{"formula": "InMo3Tc3Se8", "sg": "R3", "xc": "r2SCAN+rVV10", "modulus of elasticity in shear [GPa]": 37, "modulus of elasticity [GPa]": 92}
{"formula": "ZnAl2Se4", "sg": "I-4", "case": "Ni on Zn's site", "xc": "r2SCAN with HSE06 band edges", "unpaired electron number in the q = +1 state": 3, "unpaired electron number in the q = 0 state": 2, "unpaired electron number in the q = -1 state": 1}
{"formula": "Na3Np2PuSe6", "sg": "No. 12", "xc": "r2SCAN+rVV10", "mean atomic volume [Å3/atom]": 26.5}
{"formula": "HfSSe", "sg": "P3m1", "xc": "PET-OMAD-S+D3(BJ) (machine-learned potential)", "lowest zone-centre optic mode frequency (negative when imaginary) [1/cm]": 27.78}
{"formula": "Na3GaB4O9", "sg": "No. 11", "case": "(001) surface, outermost layer GaO, subsurface 2 O, from the bulk band edges", "xc": "r2SCAN", "surface ionization potential [eV]": 6.85}
{"formula": "YSb5O12", "sg": "R-3m", "xc": "r2SCAN", "modulus of elasticity in shear [GPa]": 61.1, "modulus of elasticity [GPa]": 153, "Poisson ratio": 0.25, "mass per unit volume [g/cm³]": 6.06, "bulk modulus [GPa]": 100, "universal anisotropy index A^U": 0.47}
{"formula": "La3PTe2", "sg": "Immm", "xc": "r2SCAN+rVV10", "Re εr at 633 nm wavelength": 4.2, "imaginary part of the relative permittivity at 633 nm": 2.0}
{"formula": "Zr(AsO4)F", "sg": "C2/m", "case": "at 600 K", "xc": "r2SCAN", "lattice contribution to the thermal conductivity [W/m·K]": 2.6, "κL (isotopically pure) [W/m·K]": 2.6, "lattice thermal conductivity κL for 100 nm grains [W/m·K]": 2.3, "lattice thermal diffusivity [mm²/s]": 0.88, "heat capacity at constant volume (Cv) [MJ/(m³ K)]": 2.89, "heat-capacity-weighted relative anharmonic linewidth (% of phonon frequency)": 6.5}
{"formula": "GaBr2I", "sg": "P-1", "case": "at 2 GPa", "xc": "HSE06+D3(BJ)", "lowest zone-centre optic mode frequency (negative when imaginary) [1/cm]": 40.82}
{"formula": "Ca2TiRh5B2", "sg": "No. 127", "xc": "r2SCAN", "mean imaginary dielectric constant ε₂ due to interband transitions at wavelengths of 800 to 2500 nm": 32}
{"formula": "Mg2Ni6N", "sg": "No. 225", "xc": "r2SCAN", "calculated band gap [eV]": 0.00}
{"formula": "Ti2RhIrAs2", "sg": "No. 6", "case": "O at the As position (OAs), 1a site at x = 0.37, y = 0, z = 0.12, growth conditions giving the lowest defect formation energy", "xc": "r2SCAN with HSE06 band edges", "remark": "further charges may be stable", "charge-state 0 formation energy (EF at the VB maximum) [eV]": 5.39, "charge-state -1 formation energy (EF at the VB maximum) [eV]": 5.77, "charge-state -2 formation energy (EF at the VB maximum) [eV]": 6.76, "charge-state -3 formation energy (EF at the VB maximum) [eV]": 8.04}
{"formula": "C13H10O3", "sg": "No. 2", "xc": "r2SCAN+rVV10", "average volume of carbon atoms by Bader partitioning [Å3]": 9.4, "average volume of hydrogen atoms by Bader partitioning [Å3]": 6.5, "average volume of oxygen atoms by Bader partitioning [Å3]": 15.9}
{"formula": "RbKMgO2", "sg": "I4mm", "xc": "MACE-MPA-0 (machine-learned potential)", "E_f [eV atom⁻¹]": -1.43}
{"formula": "Na3P", "sg": "No. 198", "case": "spin polarization neglected", "xc": "r2SCAN", "mean atomic volume [Å3/atom]": 21.0, "observed": "Na3P (P63/mmc): volume = 23.32 Å³/atom (165 K, diffraction)"}
{"formula": "amorphous germanium-selenium-sulfur (19 at.% Ge, 49 at.% Se and 32 at.% S)", "xc": "r2SCAN+rVV10", "remark": "a learned potential made the glass", "average Born effective charge of Ge [e]": 2.40, "average Born effective charge of S [e]": -0.90, "average Born effective charge of Se [e]": -0.37}
{"formula": "CaAuIn2", "sg": "No. 63", "xc": "r2SCAN", "bulk resistivity at room temperature [μΩ cm]": 15.0, "observed": "resistivity = 25 μΩ cm (295 K)"}
{"formula": "Rb3LiMn2Br8", "sg": "P-3m1", "xc": "r2SCAN+U+rVV10", "unsigned quadrupole coupling constant (QCC) of Mn [MHz]": 26.5, "highest Mn NQR frequency [MHz]": 7.95}
{"formula": "Ni2AgIn", "sg": "No. 164", "xc": "PBEsol", "elastic stiffness constant C33 [GPa]": 207.2, "elastic stiffness constant C44 [GPa]": 36.85, "Hill-averaged Poisson ratio": 0.334, "speed of sound (longitudinal, polycrystalline) [km s⁻¹]": 4.596, "polycrystalline transverse sound velocity [km s⁻¹]": 2.293, "Debye temperature (elastic) [K]": 303.5}
{"formula": "Ba2Pd3Ga4Sn", "sg": "No. 115", "xc": "r2SCAN", "barium 5d density of states at the Fermi energy per eV per barium atom": 0.60, "palladium 4d density of states at the Fermi energy per eV per palladium atom": 0.24, "gallium 4s density of states at the Fermi energy per eV per gallium atom": 0.054, "gallium 4p density of states at the Fermi energy per eV per gallium atom": 0.68, "tin 5s density of states at the Fermi energy per eV per tin atom": 0.057, "tin 5p density of states at the Fermi energy per eV per tin atom": 0.21}
{"formula": "Li2VF6", "sg": "No. 136", "xc": "HSE06", "magnetization M [μB per atom]": 0.11}
{"formula": "Mg5WRh6", "sg": "No. 71", "xc": "r2SCAN", "electric field gradient Vzz at W [×10²¹ V/m²]": 1.73, "tungsten electric field gradient (EFG) asymmetry parameter": 0.18}
{"formula": "B2 CdO", "case": "conduction electrons", "xc": "HSE06 + SOC", "S at carrier concentration 1e+18 cm⁻³ and T = 900 K [uV/K]": -16, "S at carrier concentration 1e+19 cm⁻³ and T = 900 K [uV/K]": -19, "S at carrier concentration 1e+20 cm⁻³ and T = 900 K [uV/K]": -39}
{"formula": "Ti2Ta3V3", "sg": "No. 71", "xc": "r2SCAN", "E_f [eV atom⁻¹]": 0.05}
{"formula": "C14H15AlBCl4NO2", "sg": "No. 2", "xc": "HSE06", "calculated band gap [eV]": 4.01}
{"formula": "Sr2O(CN2)", "sg": "Ibam", "xc": "HSE06", "calculated smallest valence-to-conduction band separation at the same k-point [eV]": 4.62}
{"formula": "BaMg2IrIn", "sg": "P4/mmm", "xc": "r2SCAN", "calculated band gap with SOC [eV]": 0.00}
{"formula": "Sn6SiO8", "sg": "No. 216", "xc": "r2SCAN", "nearest-neighbour Si–O distance [angstrom]": 1.65, "nearest-neighbour Sn–O distance [angstrom]": 2.08}
{"formula": "monolayer Bi2Se3 on RuO2(110)", "xc": "r2SCAN+rVV10 with HSE06 band edges", "remark": "this method failed a lab check: a barrier's change between two contacts, against spectra", "Schottky barrier Φp [eV]": 0.982}
{"formula": "Li3Pm2TbSe6", "sg": "No. 12", "xc": "r2SCAN shifted to the HSE06 gap", "remark": "4f levels left out", "calculated absorption edge offset above Eg [eV]": 1.05, "direct optical absorption onset E_onset at 10 μm⁻¹ [eV]": 3.32, "direct absorption coefficient at 589 nm [per μm]": 0.00, "ideal PCE at 0.5 μm absorber thickness (direct transitions only) [%]": 1.7}
{"formula": "ZnGe2(NH3)2(CH3)2SeS3", "sg": "P1", "xc": "G0W0@r2SCAN", "smallest direct quasiparticle gap from G0W0 on top of r2SCAN [eV]": 4.97, "G₀W₀/r²SCAN gap difference Eg(direct) − Eg(fundamental) [eV]": 0.05}
{"formula": "ordered KI0.75Cl0.25", "sg": "No. 65", "xc": "r2SCAN+rVV10", "effective mass of holes in the c direction [m0]": 1.0, "hole effective mass along [010] [m0]": 10, "mh* (∥ a) [m0]": 16}